DFT results

With r²SCAN, we obtain for tetragonal VCo15Ni4 in P4/mmm an energy above hull of 50 meV/atom, a cohesive energy of 4.71 eV/atom, a states at Fermi level of 0.85 per eV per atom, an unenhanced Sommerfeld coefficient of 40.0 mJ/(mol K²) and a density of 9.01 g/cm³.
With r²SCAN, we obtain for tetragonal FeNi2Ir in I-4m2 an energy above hull of 45 meV/atom, a cohesive energy of 5.35 eV/atom, a states at Fermi level of 0.78 per eV per atom, an unenhanced Sommerfeld coefficient of 7.40 mJ/(mol K²), a density of 12.72 g/cm³ and a formation energy with spin-orbit coupling of -0.082 eV/atom.
Calculations on tetragonal YNiRh4Ga2 in P4/mmm with r²SCAN yield an energy above hull of 50 meV/atom, a cohesive energy of 5.14 eV/atom, a states at Fermi level of 0.25 per eV per atom, an unenhanced Sommerfeld coefficient of 4.64 mJ/(mol K²) and a density of 9.89 g/cm³.
With r²SCAN, we obtain for Zr4RuRh in P4/mmm an energy above hull of 18 meV/atom, a cohesive energy of 6.27 eV/atom, a states at Fermi level of 0.72 per eV per atom, an unenhanced Sommerfeld coefficient of 10.20 mJ/(mol K²) and a density of 8.22 g/cm³.
Calculations on NiPS in Pmn21 with r²SCAN yield an energy above hull of 31 meV/atom, a cohesive energy of 4.09 eV/atom, a states at Fermi level of 0.49 per eV per atom, an unenhanced Sommerfeld coefficient of 3.48 mJ/(mol K²) and a density of 4.63 g/cm³.
With r²SCAN+rVV10, we obtain for monoclinic TaWTe4 in Cm an energy above hull of 10 meV/atom, a cohesive energy of 4.72 eV/atom, a states at Fermi level of 0.38 per eV per atom, an unenhanced Sommerfeld coefficient of 5.40 mJ/(mol K²), a density of 9.27 g/cm³ and a formation energy with spin-orbit coupling of -0.256 eV/atom.
Calculations on orthorhombic TiCrSb in Pnma with r²SCAN yield an energy above hull of 115 meV/atom, a cohesive energy of 3.83 eV/atom, a states at Fermi level of 0.28 per eV per atom, an unenhanced Sommerfeld coefficient of 1.98 mJ/(mol K²), a density of 6.71 g/cm³ and a formation energy with spin-orbit coupling of -0.261 eV/atom.
With r²SCAN+rVV10, we obtain for hexagonal RbScBr3 in P6_3/mmc an energy above hull of 9 meV/atom, a cohesive energy of 3.78 eV/atom, a states at Fermi level of 0.13 per eV per atom, an unenhanced Sommerfeld coefficient of 1.50 mJ/(mol K²) and a density of 3.98 g/cm³.
Calculations on trigonal LaY2As3 in P-3m1 with r²SCAN+rVV10 yield an energy above hull of 13 meV/atom, a cohesive energy of 5.50 eV/atom, a states at Fermi level of 0.07 per eV per atom, an unenhanced Sommerfeld coefficient of 1.02 mJ/(mol K²) and a density of 5.75 g/cm³.
Calculations on tetragonal Sr2IrSn8 in P4/mmm with r²SCAN yield an energy above hull of 93 meV/atom, a cohesive energy of 3.67 eV/atom, a states at Fermi level of 0.24 per eV per atom, an unenhanced Sommerfeld coefficient of 6.2 mJ/(mol K²), a density of 7.55 g/cm³ and a formation energy with spin-orbit coupling of -0.315 eV/atom.
Calculations on triclinic Tl3(SeH)4 in P-1 with r²SCAN+rVV10 yield an energy above hull of 71 meV/atom, a cohesive energy of 2.61 eV/atom, a states at Fermi level of 0.15 per eV per atom, an unenhanced Sommerfeld coefficient of 3.8 mJ/(mol K²), a density of 6.15 g/cm³ and a formation energy with spin-orbit coupling of -0.105 eV/atom.
Calculations on hexagonal HoPtSn in P-62m with r²SCAN (remark: 4f levels left out) yield an energy above hull of 0.0 meV/atom, a states at Fermi level of 0.28 per eV per atom, an unenhanced Sommerfeld coefficient of 2.01 mJ/(mol K²), a density of 12.44 g/cm³ and a formation energy with spin-orbit coupling of -1.180 eV/atom.
Calculations on orthorhombic TiRu3P2 in Pmc2_1 with r²SCAN yield an energy above hull of 0.0 meV/atom, a cohesive energy of 5.89 eV/atom, a states at Fermi level of 0.27 per eV per atom, an unenhanced Sommerfeld coefficient of 3.90 mJ/(mol K²) and a density of 8.54 g/cm³.
Calculations on Sc2ZrSe4 in C2/m with r²SCAN yield an energy above hull of 60 meV/atom, a cohesive energy of 5.20 eV/atom, a states at Fermi level of 0.17 per eV per atom, an unenhanced Sommerfeld coefficient of 2.73 mJ/(mol K²) and a density of 5.05 g/cm³.
With r²SCAN+rVV10, we obtain for trigonal Ta2MoTe2S4 in P3m1 an energy above hull of 51 meV/atom, a cohesive energy of 5.32 eV/atom, a states at Fermi level of 0.58 per eV per atom, an unenhanced Sommerfeld coefficient of 12.24 mJ/(mol K²), a density of 7.05 g/cm³ and a formation energy with spin-orbit coupling of -0.874 eV/atom.
With r²SCAN, we obtain for tetragonal La2MgSnC in P4/mmm an energy above hull of 58 meV/atom, a cohesive energy of 4.59 eV/atom, a states at Fermi level of 0.16 per eV per atom, an unenhanced Sommerfeld coefficient of 1.85 mJ/(mol K²), a density of 5.72 g/cm³ and a formation energy with spin-orbit coupling of -0.503 eV/atom.
Calculations on GdCuGa3 in I4mm with r²SCAN yield an energy above hull of 0.0 meV/atom, a cohesive energy of 3.82 eV/atom, a states at Fermi level of 0.26 per eV per atom, an unenhanced Sommerfeld coefficient of 3.05 mJ/(mol K²) and a density of 8.03 g/cm³.
With r²SCAN, we obtain for orthorhombic NbNiPd2 in Pmmn an energy above hull of 36 meV/atom, a cohesive energy of 5.17 eV/atom, a states at Fermi level of 0.55 per eV per atom, an unenhanced Sommerfeld coefficient of 5.20 mJ/(mol K²) and a density of 10.59 g/cm³.
With r²SCAN+rVV10, we obtain for rhombohedral graphite (C) in R-3m an energy above hull of 0.0 meV/atom, a cohesive energy of 7.71 eV/atom, a states at Fermi level of 0.002 per eV per atom, an unenhanced Sommerfeld coefficient of 0.005 mJ/(mol K²) and a density of 2.28 g/cm³. Measurements on C (P63/mmc) find a Sommerfeld coefficient of 0.0138 mJ/(mol K²) (below 1.2 K, from the heat capacity, on natural Madagascar graphite). Measurements on C (graphite, P63/mmc) find a density of 2.27 g/cm³. Measurements on C (phase not stated) find a cohesive energy of 7.37 eV per atom.
With r²SCAN, we obtain for heazlewoodite (nickel subsulfide) (Ni3S2) an energy above hull of 0.0 meV/atom, a cohesive energy of 4.41 eV/atom, a states at Fermi level of 0.40 per eV per atom, an unenhanced Sommerfeld coefficient of 4.75 mJ/(mol K²) and a density of 6.07 g/cm³. Experimentally, it has a cohesive energy of 4.3 eV per atom, a Sommerfeld coefficient of 8.1 mJ/(mol K²) (at low temperatures, by heat-pulse calorimetry) and a density of 5.867 g/cm³ (rhombohedral, 300 K).
With r²SCAN, we obtain for rhombohedral Ti2FeRhSb2 in R3m an energy above hull of 21 meV/atom, a cohesive energy of 4.73 eV/atom, a states at Fermi level of 0.34 per eV per atom, an unenhanced Sommerfeld coefficient of 4.80 mJ/(mol K²), a density of 7.48 g/cm³ and a formation energy with spin-orbit coupling of -0.636 eV/atom.
Calculations on Y4ZnGa3 in P4/mmm with r²SCAN yield an energy above hull of 68 meV/atom, a cohesive energy of 3.91 eV/atom, a states at Fermi level of 0.47 per eV per atom, an unenhanced Sommerfeld coefficient of 8.80 mJ/(mol K²) and a density of 5.79 g/cm³.
With r²SCAN+rVV10, we obtain for tetragonal V3Te2 in I4/mmm an energy above hull of 247 meV/atom, a cohesive energy of 4.22 eV/atom, a states at Fermi level of 0.42 per eV per atom, an unenhanced Sommerfeld coefficient of 4.95 mJ/(mol K²), a density of 6.83 g/cm³ and a formation energy with spin-orbit coupling of -0.254 eV/atom.
Calculations on orthorhombic VCr2C in Cmcm with r²SCAN yield an energy above hull of 199 meV/atom, a cohesive energy of 4.92 eV/atom, a states at Fermi level of 0.72 per eV per atom, an unenhanced Sommerfeld coefficient of 6.76 mJ/(mol K²) and a density of 7.03 g/cm³.